Computed values

r2SCAN meta-GGA run on tetragonal Ti3WCu2 (space group P4/mmm, no. 123) finished: total magnetic moment per atom = 0.00 μ_B/atom
r2SCAN meta-GGA run on CrCoAl12 (space group Amm2) finished: mean atoms-in-molecules (AIM) basin volume for Cr = 25.4 Å³, mean atoms-in-molecules (AIM) basin volume for Co = 30.1 Å³, mean atoms-in-molecules (AIM) basin volume for Al = 12.9 Å³
MN15-L run on Ra2ZrSnO6 (space group Fm-3m) finished: computed minimum direct band gap = 5.073 eV
r2SCAN+rVV10 run on CsBiIn2I6 (space group R3) finished: cell volume per atom = 47.1 Å³/atom
DFT (PBEsol) run on zinc-blende SiGe, +2.4% (110) biaxial strain, out-of-plane dimension fixed (remark: without LO-TO splitting) finished: highest-frequency Γ mode without LO–TO splitting = 391 cm⁻¹; vs experiment: Si0.5Ge0.5 (diamond-type random alloy, Fd-3m): highest zone-centre phonon 490 cm⁻¹ (film, 300 K, Raman scattering)
r2SCAN+U run on Ba3CoSb2O9 (space group P-3m1) finished: effective mass of electrons in the (001) plane = 0.24 m_e, me* along c = 0.28 m_e
r2SCAN meta-GGA run on La3Ge6N11 (space group P4bm) finished: C11 = 210 GPa, C12 = 94.1 GPa, C13 = 46.1 GPa, C33 = 221 GPa, C44 = 63.0 GPa, C66 = 99.7 GPa
r2SCAN with HSE06 band edges run on Cs2SO4 (space group Pnma), Cl on O's site, site 4c at 0.44 0.25 0.59 finished: no-phonon line energy for hole trapping by the defect in charge state -1 = 3.61 eV, reorganization energy for hole capture by the q = -1 defect = 1.48 eV, ⟨ħω⟩ (h⁺ capture, initial q = -1) = 59 meV, classical barrier for nonradiative hole capture in charge state -1 = 0.77 eV, peak emission energy Eem for hole capture at charge -1 (if radiative) = 2.14 eV, emission FWHM at 300 K for hole capture in charge state -1 = 0.77 eV